AuF2 in Immm, at 300 K by r2SCAN+rVV10 → cutoff frequency for 50% of the phonon heat transport 56 cm⁻¹, cutoff frequency for 90% of the phonon heat transport 139 cm⁻¹
La2Pt3InAl4 in P-4m2 by r²SCAN → size of the In NMR quadrupolar coupling C$_{Q}$ 234 MHz, highest pure quadrupole resonance frequency of indium 39.0 MHz
TiVO3 in R-3, (0001) surface, ending in V over 3 O by r2SCAN+U → surface energy σ 1.45 J m-2
Al0.5625Ga0.4375N/AlN on GaN(0001) by HSE06 + spin-orbit coupling (remark: this method failed a lab check: barrier for holes) → valence band offset E$_{v}$(first layer) − E$_{v}$(second layer) 0.142 eV
Sc$_{3}$BBi in Pm-3m by r²SCAN → second-order elastic constant C$_{11}$ 190 GPa, second-order elastic constant C$_{12}$ 28.8 GPa, second-order elastic constant C$_{44}$ 59.4 GPa
InMgY in P-62m, hole-type charge carriers by HSE06 + spin-orbit coupling → absolute Seebeck coefficient S(T = 900 K) at doping level N = 1e+18 cm⁻³ -23 μV/K, absolute Seebeck coefficient S(T = 900 K) at doping level N = 1e+19 cm⁻³ -23 μV/K, absolute Seebeck coefficient S(T = 900 K) at doping level N = 1e+20 cm⁻³ -19 μV/K, absolute Seebeck coefficient S(T = 900 K) at doping level N = 1e+21 cm⁻³ 42 μV/K
MoUNa$_{2}$O$_{6}$ in P2$_{1}$/c by r2SCAN+U → formation energy per atom -2.54 eV/atom
IrYH$_{6}$ in R-3m by LDA → average volume per atom 7.8 Å³/atom
CeTlBr$_{4}$ in C2/c by r2SCAN+U → magnetisation μ$_{0M}$ 0.051 T
GaSeCl in P2$_{1}$/m, fixed GaSCl cell by r2SCAN+D3(BJ) → nearest-neighbor distance averaged over all atoms 2.222 Å, average nearest-neighbor distance at the 3-coordinate Se site 2.434 Å
In$_{2}$S$_{3}$ in Imm2, under uniaxial strain of +2% in the [100] direction by GGA-PBEsol → average volume per atom 25.8 Å³/atom [expt.: unstrained In2S3 (R-3c): volume 21.83 Å³/atom (diffraction)]
AuAgSr$_{2}$ in P2$_{1}$/m by r²SCAN → product of resistivity and electron mean free path along the least favourable axis 24.3 ×10⁻¹⁶ Ω m²
SiSeS in Cmmm, F on Se's site by DD-RSH-CAM → E(+1/0) - E$_{VBM}$ 1.66 eV, E$_{CBM}$ - E(+1/0) 2.14 eV, E(0/-1) - E$_{VBM}$ 2.66 eV, E$_{CBM}$ - E(0/-1) 1.14 eV
AgNa$_{3}$O$_{2}$ in Ibam, hole-type charge carriers by HSE06 + spin-orbit coupling → absolute Seebeck coefficient S(T = 900 K) at doping level N = 1e+18 cm⁻³ 682 μV/K, absolute Seebeck coefficient S(T = 900 K) at doping level N = 1e+19 cm⁻³ 484 μV/K, absolute Seebeck coefficient S(T = 900 K) at doping level N = 1e+20 cm⁻³ 291 μV/K, absolute Seebeck coefficient S(T = 900 K) at doping level N = 1e+21 cm⁻³ 125 μV/K
In$_{2}$PS in P-6m2 by r²SCAN → density ρ 5.62 g/cm^3, energy above the convex hull of competing phases 224 meV atom⁻¹, E$_{coh}$ 3.10 eV/atom, density of states at the Fermi energy 0.23 per eV per atom
Ga$_{4}$ZnSr in P6/mmm by PET-OMAD-S (machine-learned potential) → lowest zone-center optical phonon frequency (negative if imaginary) 31.93 cm⁻¹
Mg8Ag2Au in C2/m by r²SCAN → average volume per atom 20.0 Å³/atom
InAgAu$_{2}$ in I4/mmm by PET-OMat-S (machine-learned potential) → bulk modulus B 94 GPa
C$_{14}$H$_{11}$N$_{3}$O$_{5}$ in P-1 by r2SCAN+rVV10 → formation energy relative to the convex hull 419 meV atom⁻¹, E$_{coh}$ 5.03 eV/atom, density ρ 1.51 g/cm^3
scheelite-type TcKO$_{4}$ by HSE → calculated E$_{g}$ (direct) 4.71 eV, calculated fundamental gap including spin–orbit effects 4.71 eV
SrMgIn in P-62m by r²SCAN → bulk modulus B 33 GPa
ordered Cs$_{0.5}$K$_{0.5}$SnSb in P3m1 by r2SCAN+rVV10 → formation energy relative to the convex hull 0.0 meV atom⁻¹, E$_{coh}$ 2.81 eV/atom, density ρ 4.72 g/cm^3, ΔH$_{f}$ (incl. SOC) -0.440 eV/atom
a-Te$_{63}$Si$_{37}$ by r2SCAN+rVV10 (remark: a learned potential made the glass; its conductivities tend to be high) → minimum thermal conductivity κ$_{min}$ at room temperature from the Cahill model 0.26 W/(m·K), high-temperature limit of the Cahill-Pohl minimum thermal conductivity 0.26 W/(m·K), speed of sound (longitudinal) 2.36 km/s, shear wave velocity 1.32 km/s
Sn$_{3}$La in R-3m, spin-orbit: if heavy by Eliashberg theory (on r2SCAN's linear response, with PBEsol's spin-orbit correction) → r2SCAN superconducting coherence length in the clean limit, including any spin-orbit correction 154 nm, r2SCAN Fermi-surface spread of the superconducting gap Δ$_{k}$, including any spin-orbit correction 17 %, electron–phonon coupling constant times mean square phonon energy (r2SCAN, including any spin–orbit correction) 70 meV²
MnMg$_{6}$O$_{8}$ in Fm-3m by r²SCAN → elastic shear modulus 114 GPa, Young's modulus 274 GPa
Ta2PtAl3 in R-3m by r²SCAN → mean Bader basin volume V$_{Bader}$ of Ta 17.8 Å³, mean Bader basin volume V$_{Bader}$ of Pt 31.5 Å³, mean Bader basin volume V$_{Bader}$ of Al 8.5 Å³
ordered KI$_{0.25}$Br$_{0.75}$ in Cmmm by r2SCAN + spin-orbit coupling → valence-band spin-splitting energy 0.00 meV, VB spin-splitting coefficient α 0.00 eV Å, magnitude of the conduction-band spin splitting 0.00 meV, spin-splitting parameter α of the conduction band 0.00 eV Å
TlNi$_{17}$Nb$_{3}$Ta$_{2}$Sb$_{2}$ in P4/mmm by r²SCAN → bulk modulus B 110 GPa
Ga in Cmcm by r²SCAN → ε$_{2}$ at 3 eV excluding the intraband (Drude) term 12, ε$_{2}$ at 5 eV excluding the intraband (Drude) term 1.6
PdBaO$_{3}$ in C2/m by r2SCAN+D3(BJ) → one-third of the trace of the high-frequency dielectric tensor 5.365, polarization-averaged long-wavelength refractive index 2.316
Ag$_{2}$BaSiTe$_{3}$Se in Cm by r2SCAN+rVV10 → average electron effective mass 0.42 m0
CrGa$_{2}$S$_{4}$ in P-1, at 300 kelvin by r2SCAN+rVV10 → median group velocity of heat-carrying phonons along the direction of highest thermal conductivity 2.1 km/s, median lifetime of the phonons responsible for heat conduction along the easiest heat-flow direction 13 ps